According to PBEsol, beta-tin (space group No. 141) (under biaxial strain of +1.6% in the (001) plane) has a density of states within about 0.2 eV of the Fermi energy of 0.479 states/eV per atom, an average band velocity magnitude at EF of 12.96 10⁵ m/s, an isotropically averaged Drude plasma energy of 9.152 eV, a basal-plane Drude plasma energy ħω_p of 9.426 eV, a c-axis Drude plasma frequency of 8.577 eV and a direction-averaged ρλ of 8.192 10⁻¹⁶ Ω m².
At the PBEsol level, trigonal InAlGa2N2As2 (space group No. 156) (3/3 superlattice) shows a calculated E_gap of 0.0 eV.
At the r2SCAN+rVV10 level, NaVF3 (space group Fdd2) shows a density of 3.28 g/cc, a ΔE vs. competing phases of 69 meV/atom and a cohesive energy (E_coh) of 4.73 eV atom⁻¹.
In the lab, CsF (Fm-3m) shows a volume of 27.11 Å³/atom (diffraction). At the PBE level, rocksalt cesium fluoride (space group No. 225) shows an average volume per atom of 29 Å3/atom.